Simulation summary

| formula | symmetry | system | method | remark | result | observed |
|---|---|---|---|---|---|---|
| Ca2CoSi2O7 | P-421m | - | HSE | - | magnitude of the largest Co magnetic moment within atomic spheres 2.51 μ_B | ordered moment = 3.1 μB (for Co, give or take 0.2, at 2 K, by neutron diffraction, on a single crystal) |
| monoclinic HfO2 | P21/c | Sn on Hf's site next to Y on Hf's site | HSE | the host may rearrange around Y_Hf(+1) | E_bind for Fermi level at the host's own trapped hole's level (positive means attraction) 0.18 eV | - |
| β-gallia-type alumina(100) covered by titanium aluminide (101) | - | - | r²SCAN+rVV10 | this method failed a lab check: a work of adhesion's change between two substrates | work of separation 0.82 J m⁻²; W_adh (upper limit 2 × metal surface energy) 0.82 J m⁻²; equilibrium contact angle 127 degrees | - |
| AgIn3As2S2 | No. 115 | electron transport | HSE06 + spin-orbit coupling | - | absolute Seebeck coefficient S(T = 600 K) at doping level N = 1e+18 cm⁻³ -268 uV/K; absolute Seebeck coefficient S(T = 600 K) at doping level N = 1e+19 cm⁻³ -110 uV/K | - |